Computed values

We ran HSE on BaAg2SiS4 (space group I222) and found that its HSE06 Fermi surface complexity factor for electrons is 1, its smallest principal electron effective mass (HSE06) is 0.22 mₑ, its effective mass m* of electrons along the axis of largest mass from the HSE06 hybrid functional is 0.42 mₑ, its min[E$_{CB2}$(k) − E$_{CB1}$(k)] for k near the CBM (HSE06) is 1.37 eV, its assured HSE06 conduction-band complexity factor is 1 and its assured conduction-band density of states effective mass at the HSE06 level is 0.29 mₑ.
When Ni$_2$Ir (space group Cmcm) is calculated with r²SCAN, the calculated density is 14.39 g cm⁻³, the energy above the convex hull of competing phases is 46 meV per atom, the E$_{coh}$ per atom is 5.42 eV/atom and the electronic density of states at the Fermi level N(E$_F$) is 1.27 per eV per atom.
When a film of AgMg (110) on Ru-terminated RuSi (111) is calculated with r²SCAN+rVV10, the interfacial work of separation is 2.57 J/m^2, the W$_{ad}$ (capped at 2γ_metal) is 2.18 J/m^2, the contact angle θ is 0 degrees and the interlayer distance at the interface is 1.86 Å.
We ran r²SCAN on SrAu3Al2 (space group Pnma) (remark: metallic, and in good metals electrons carry most of the heat) and found that its K/μ is 2.61, its speed of sound (longitudinal) is 3.60 km/s, its transverse sound velocity is 1.81 km/s, its Debye velocity is 2.03 km/s, its θ$_D$ is 220 K and its minimum lattice thermal conductivity κ$_{min}$ is 0.53 W/m-K.
When C$_{10}$H$_{16}$N$_4$O$_9$Pb (space group P$\bar{1}$) is calculated with r²SCAN+rVV10, the E_above_hull is 203 meV per atom, the E$_{coh}$ per atom is 4.61 eV/atom, the calculated density is 2.42 g cm⁻³ and the ΔH$_f$ (incl. SOC) is -0.544 eV/atom.
When Co$_3$Sn$_3$Ge$_3$IrTe$_6$ (space group R$\bar{3}$) is calculated with r²SCAN, the calculated density is 7.75 g cm⁻³, the energy above the convex hull of competing phases is 12 meV per atom and the E$_{coh}$ per atom is 3.75 eV/atom.
When BaAgBiSe$_3$ (space group P2$_1$/m) is calculated with HSE06 + SOC, the σ/τ at zero doping and T = 600 K is 0.00060 ×10¹⁸ per Ω m s and the σ/τ at zero doping and T = 900 K is 0.023 ×10¹⁸ per Ω m s.
When Ba$_2$CaPd$_9$ (space group R$\bar{3}$m) is calculated with r²SCAN, the average Ba Bader charge is 1.17 e, the average Ca Bader charge is 1.48 e and the average Pd Bader charge is -0.42 e.
When Y$_2$HfSe$_5$ (space group Pnma) is calculated with r²SCAN, the formation energy is -1.90 eV/atom.
We ran r²SCAN, for the best-conducting or the mean polarisation on Ti2Ge3Si (space group Pmma) (remark: above a zero of ε1 at 0.63 eV that is too damped to count) and found that its lowest plasmon energy for the most conductive or the average polarisation is 18.49 eV.
When Ra$_2$SrPoO$_6$ (space group R$\bar{3}$) is calculated with r²SCAN shifted to the HSE06 gap, the RI (long-wavelength limit) is 1.97, the high-frequency dielectric constant ε$_∞$ is 3.87, the refractive index at a wavelength of 589 nm is 2.02, the static electronic birefringence is 0.008, the Δn at 589 nm is 0.009 and the Abbe number (ν$_d$) is 26.
When Cs2PaCl6 (space group Fm-3m) is calculated with r²SCAN+rVV10, the magnetization M is 0.11 μB per atom.
We ran r²SCAN + SOC on In$_2$SeS$_2$ (space group P$\bar{3}$m1) (remark: The undoped crystal's own electrons and holes change the coefficient by 10 μV/K or more up to 10¹⁸ per cm³ at 600 K and up to 10²⁰ at 900 K, and the second set's often at heavier doping and lower temperature too. Those values, of which some even have their sign reversed, hang on the gap, and on giving electrons and holes the same relaxation time. r2SCAN usually makes a gap too narrow. HSE06 gives these bands a gap of 1.02 eV) and found that its Seebeck coefficient S$_a$ of the undoped material at 600 K is -475 μV K⁻¹, its Seebeck coefficient S$_a$ of the undoped material at 900 K is -324 μV K⁻¹, its intrinsic c-axis thermopower at 600 K is -18 μV K⁻¹ and its intrinsic c-axis thermopower at 900 K is -20 μV K⁻¹.
When Gd$_2$ZrO$_5$ (space group Pnma) is calculated with r²SCAN, the atomic volume is 14.8 Å³ per atom.
We ran r²SCAN on La2CuIrO6 (space group C2/m) and found that its E_above_hull is 36 meV per atom, its E$_{coh}$ per atom is 5.87 eV/atom, its calculated density is 8.28 g cm⁻³, its ΔH$_f$ (incl. SOC) is -2.294 eV/atom and its atomization energy per atom with SOC is 5.80 eV/atom.
When YSn$_2$ (space group I4$_1$/amd) is calculated with LDA, the formation energy is -0.40 eV/atom. In the lab, YSn2 (Cmcm) shows a formation enthalpy of -194.5 kJ/mol (direct isoperibol calorimetry).
When Sc$_2$In$_3$ (space group Fdd2) is calculated with r²SCAN, the bulk modulus K is 70 GPa.
We ran r²SCAN on F on O's site next to a vacancy of O in rutile GeO2 (space group P42/mnm) (remark: at or just beyond a band edge in HSE06) and found that its (0/−) level relative to the valence band maximum is 2.96 eV.
We ran r²SCAN-L on AgAlCOCl$_4$ (space group P$\bar{1}$) (remark: doubtful) and found that its m$_h$* (harmonic average over directions) is 6.214 mₑ.
When the (010) facet of TlMoO$_2$(PO$_4$) (space group Fddd) (outermost layer 2 O, subsurface 4 O, from the bulk band edges) is calculated with HSE, the surface IP is 7.35 eV.
When Tl$_3$BiCl$_6$ (space group P4$_2$/m) is calculated with r²SCAN+rVV10 (remark: has imaginary modes; without LO-TO splitting), the highest Γ-point phonon frequency is 265 1/cm.
When RbNiNpS4 (space group P21/m) is calculated with r²SCAN, the E_above_hull is 102 meV per atom, the E$_{coh}$ per atom is 4.31 eV/atom, the calculated density is 5.05 g cm⁻³ and the ΔH$_f$ (incl. SOC) is -1.223 eV/atom.
We ran r²SCAN on a tetragonal MoB(110) slab and found that its specific surface energy is 2.80 J/m^2.
When SbS$_2$ (space group C2/m) (at 300 K) is calculated with r²SCAN+rVV10, the third-order anharmonic force in classically sampled thermal configurations as a percent of the harmonic force is 17, the four-phonon share of heat-carrying phonon scattering in per cent is 24 and the off-diagonal contribution to lattice thermal conductivity in percent is 17.